C54 TiGe2 (Fddd), -0.5% uniaxial strain along [001] | SCAN | mean atomic volume 15.6 Å^3/atom; vs measured: unstrained TiGe2 (Fddd): volume = 15.97 Å³/atom (diffraction)
ZnZr₄Mg(110) surface (P4/mmm, No. 123), 4.4 Å thin film | r2SCAN | calculated band gap 0.00 eV
HgP2H4 (Cc) | r2SCAN | average atomic basin volume of mercury from Bader analysis 42.9 Å^3 | average atomic basin volume of phosphorus from Bader analysis 20.2 Å^3 | average atomic basin volume of hydrogen from Bader analysis 10.5 Å^3
USr₂K₃Te₆ (C2/m, No. 12) | r2SCAN+rVV10 | modulus of the U atomic spin moment with SO coupling 1.52 μ_B